Simulation summary

Cu2AsO4 in P-1
functional: r2SCAN+U
electrons per atom (filled shells, O 2p): 5.0
band centre from the valence band top (filled shells, O 2p): -4.48 eV

Cu2NpO4 in C2/m
functional: r2SCAN
net moment: 0.1 μB per atom

(101)-oriented D022 TiAl3 surface, Al termination above Al and Ti
functional: r2SCAN
work function: 4.0 eV

ordered In0.4Ga0.6 in Fdd2
functional: r2SCAN
volume: 22 Å³ per atom

HfSn2S3Se3 in P3m1
functional: LDA (VWN)
theoretical band gap: 0.4 eV

Mg15Zr in P-6m2
functional: r2SCAN
energy of formation: 0.0 eV per atom

Mg5PdZn2 in I4/mcm
functional: r2SCAN
interband ε2 (3 eV): 5.8
interband ε2 (5 eV): 2.0

amorphous Ag17Se83
functional: r2SCAN+rVV10
remark: a learned potential made the glass
harmonic heat capacity (100 K): 0.227 J/(g K)
harmonic heat capacity (150 K): 0.260 J/(g K)
harmonic heat capacity (200 K): 0.274 J/(g K)
harmonic heat capacity (250 K): 0.282 J/(g K)
harmonic heat capacity (300 K): 0.287 J/(g K)
harmonic heat capacity (400 K): 0.291 J/(g K)

ordered Mg0.8Zn0.2S in R3m
functional: r2SCAN
energy of formation: -1.5 eV per atom

BaScAgS2Se in Cmcm
functional: PBEsol
volume: 23 Å³ per atom

Cs2Sr2PuO6 in C2/m
functional: r2SCAN+U
quadrupole coupling size (Sr): 68.0 MHz
highest NQR line (Sr): 11.3 MHz

Gd3YFe4O12 in Pm
functional: r2SCAN+U
magnetisation: 0.36 T

CaAuIn4 in Pmma
functional: r2SCAN
volume: 25 Å³ per atom

SrB2S4 in R-3
functional: r2SCAN
elastic constant (C15): 1.0 GPa

Ti3ZnN in Cmcm
functional: r2SCAN
colour CIELAB (L*): 76
colour CIELAB (a*): 3
colour CIELAB (b*): 3
colour CIELAB (C*): 4

(11-23)-oriented LiCuSb surface in P63mc
functional: r2SCAN
surface energy: 0.6 J/m²

Sc4Rh5Zn in P4/mmm
functional: r2SCAN
resistivity times mean free path along worst axis: 21.6 ×10⁻¹⁶ Ω m²

Cu2AlGaO4 in P-3m1, 1 + 1 superlattice
functional: PBEsol
volume: 10 Å³ per atom

HfTi3C2N2 in R3m, (11-20) surface, 7.7 Å film
functional: r2SCAN
density of states within about 0.2 eV of the Fermi level: 0.328 states/eV per atom

RbPrS2 in R-3m, -0.75% biaxial strain in the (0001) plane
functional: PBEsol
density of states within about 0.2 eV of the Fermi level: 2.054 states/eV per atom
mean Fermi velocity: 0.440 10⁵ m/s
spin polarisation near the Fermi level: 100 %
largest spin moment on one atom: 1.902 μB
energy relative to the unstrained cell: 0.771 meV/atom
mean in-plane stress, positive in tension: -0.637 GPa

V2MoO8 in Cm
functional: r2SCAN+rVV10 shifted to the HSE06 gap
refractive index at long wavelengths: 2.36
electronic permittivity: 5.57
refractive index at 589 nm: 2.52
birefringence at long wavelengths: 0.156
birefringence at 589 nm: 0.251
onset of direct absorption at 1 per μm: 2.81 eV

dimolybdenum nitride (001) [I41/amd] on a TaIr3(100) [Pm-3m] substrate
functional: r2SCAN+rVV10
work of separation: 4.71 J/m²
shortest distance across: 2.16 Å
contact potential: -1.43 eV

pyrite-type SiO2
functional: r2SCAN+SOC
volume: 7 Å³ per atom
measured: SiO2 (P3221): volume 12.58 Å³/atom (298 K, diffraction)

Ag2Ru5 in I4/mmm
functional: PBEsol
lowest optical phonon at the zone centre (negative if imaginary): 74.22 cm⁻¹

Cu2InF6 in Pnnm
functional: r2SCAN
mean phonon frequency: 230 cm-1
Debye temperature of the mean phonon frequency: 441 K
widest phonon gap: 38 cm-1
zero point energy: 42.7 meV/atom
isochoric specific heat at 298 K: 0.557 J/(g K)

NaLiPbCl4 in Imma
functional: r2SCAN+rVV10
energy above hull: 60 meV/atom
cohesive energy: 3.37 eV/atom
density: 3.51 g/cm³
formation energy with spin-orbit coupling: -1.744 eV/atom

WO2(SeO3) in Cc, electrons
functional: HSE06 + spin-orbit coupling
Seebeck coefficient at 600 K (doping 1e+18 per cm³): -796 μV/K
Seebeck coefficient at 600 K (doping 1e+19 per cm³): -597 μV/K
Seebeck coefficient at 600 K (doping 1e+20 per cm³): -398 μV/K
Seebeck coefficient at 600 K (doping 1e+21 per cm³): -195 μV/K

CuPt-ordered InGaP2 in R3m
functional: r2SCAN+rVV10
density: 4.50 g/cm³
energy above competing phases: 41 meV/atom
cohesive energy: 3.59 eV/atom

VRhPdAu in P4mm
functional: r2SCAN
bulk modulus: 184 GPa

YMgAu4Ga2 in R-3m
functional: r2SCAN
width of hyperbolic range: 0.00 eV
mean interband ε2 from 800 to 2500 nm: 53

Sr5Te4Se in I4/mmm
functional: r2SCAN + spin-orbit coupling
undoped carriers of each sign (900 K): 5.5e+14 per cm³

Ti2V2W3 in R-3m, neutral Ti vacancy, 28-atom cell, from the pure elements
functional: PET-OMat-S (machine-learned potential)
defect formation energy: 2.7 eV